DFT results

When VSiO(PO4)2 (P4/ncc) is measured, the volume is 12.02 Å³/atom (diffraction). We ran r2SCAN+U on VSiO(PO4)2 (P4/ncc, no. 130) and found that its atomic volume is 12.0 A^3/atom.